Calculations on orthorhombic Pd$_2$K$_3$H$_4$ (#63) with r2SCAN meta-GGA yield an absorption cross section per particle volume (C$_{abs}$/V) for a small sphere immersed in water, 400 to 700 nm of 29 μm²/μm³ and an absorption cross section per particle volume (C$_{abs}$/V) for a small sphere immersed in water, 700 to 1350 nm of 8.4 μm²/μm³.
With r2SCAN+U with independent particles and r2SCAN+U's gap, at long wavelengths, we obtain for rhombohedral nickel(II) stannate (#148) an IPA birefringence Δn(0) in the static limit of 0.026 and a static refractive index in the independent-particle approximation of 2.10.
Calculations on monoclinic arsenic monosulfide (#15) with r2SCAN+rVV10 yield a rate of change of the band gap with pressure of -205 meV/GPa, a calculated hydrostatic deformation potential of the gap (dE_g/dlnV) of 2.73 eV, a calculated volume deformation potential of the minimum direct band gap of 2.69 eV and a bulk modulus of 13.3 GPa. In experiments on it, the bulk modulus is 10.9 GPa (single crystal, high-pressure single-crystal X-ray diffraction).
Calculations on monoclinic UHg$_2$Rb$_2$I$_6$ (#12) with r2SCAN+rVV10 yield a net spin moment of 0.00 μB/atom.
With r2SCAN meta-GGA, we obtain for rhombohedral MgInB$_2$O$_6$ (#148) a bare Drude plasma energy of 1.66 eV, a lowest bare plasma energy over all polarisations of 0.61 eV, a ħω of the lowest plasmon of 1.24 eV, a photon-energy span of the clear window above the plasmon of 0.00 eV, a solar absorptance at zero transmittance of 86 % and a luminous transmittance of a 10 nm thick film of 88 %.
Calculations on AcCuTeO6 (P312) (+1.2% shear strain between [11-20] and [0001]) with HSE06 hybrid DFT yield a largest single-site spin moment (m$_{max}$) of 1.105 μ_B, a strain energy of 0.376 meV/atom and a shearing stress (τ) of 0.735 GPa.
With r2SCAN meta-GGA, we obtain for amorphous Co–Zr (86 at.% Co and 14 at.% Zr) (remark: a learned potential made the glass) a mass density (ρ) of 8.487 g/cm3 and an energy of formation ΔE$_f$ of -0.003 eV/atom.
With r2SCAN+U+rVV10, we obtain for triclinic Ta$_2$FeF$_{12}$ (#2) a bulk modulus B$_0$ of 24 GPa.
Calculations on an As-on-Zn antisite in trigonal Zn$_2$CaAs$_2$ (#164) (growth conditions giving the lowest defect formation energy) with r2SCAN with HSE06 band edges (remark: further charges may be stable) yield a formation energy for E$_F$ in the middle of the band gap of 1.96 eV.
Calculations on rhombohedral bismuth iron oxide (#148) with HSE06 hybrid DFT yield a calculated direct band gap of 4.12 eV, a calculated density of 6.27 g/cm3 and a decomposition energy ΔE$_d$ (compound minus competing phases) of 125 meV/atom. Experiment gives BiFeO3 (R3c) a density of 8.31 g/cm³ (polycrystal, pycnometer).
Calculations on monoclinic LuKGeS$_4$ (#4) with r2SCAN+rVV10 yield a distance to the convex hull of 0.0 meV/atom, an E$_{coh}$ per atom of 4.54 eV/atom and a calculated density of 4.06 g/cm3.
Calculations on AgAu2 (Cmcm) with r2SCAN meta-GGA yield a wavelength of the dip in reflectivity of 390 nm and a R at the reflectance dip of 37 %.